First-principles data

We ran r²SCAN on a (111)-oriented surface of Cs2UBr6 [Fm-3m] (6.4 Å slab) (remark: doubtful: the run may have ended in a false, metastable or unconverged electronic or spin state) and found that its calculated energy band gap is 0.94 eV. We ran r2SCAN+U on CuNi3O4 [Cmmm] and found that its calculated energy band gap is 0.50 eV. When Zr2TaGe6 [C222] is calculated with HSE, the calculated energy band gap is 0.00 eV. When Cs2AmF8 [I4/mmm] is calculated with HSE, the calculated energy band gap is 2.48 eV. When Cs2MoSe4 [Pnma] is calculated with HSE, the calculated energy band gap is 1.85 eV. We ran HSE on Bi2PtO4 [Cmce] and found that its calculated energy band gap is 0.72 eV. When Ni5CuIn2 [Pbam] is calculated with r²SCAN, the calculated energy band gap is 0.00 eV. Experimentally, In0.75Al0.25P (alloy, P63mc) has a band gap of 2.05 eV (nanostructure, 300 K, cathodoluminescence). We ran G0W0 with spin-orbit coupling on ordered In0.75Al0.25P [P-43m] and found that its calculated energy band gap is 2.10 eV. When AuCN [P6mm] is calculated with GW (G₀W₀@r2SCAN), the calculated energy band gap is 1.93 eV. We ran HSE on C10H7BF2N2O2 [P-1] and found that its calculated energy band gap is 3.16 eV. When TiWSi [I4mm] is calculated with HSE, the calculated energy band gap is 0.00 eV. We ran PBE0 on CsSe3 [P-1] (uniaxial ε_[001] = +2.4%, ε_⊥ = 0) and found that its calculated energy band gap is 2.51 eV.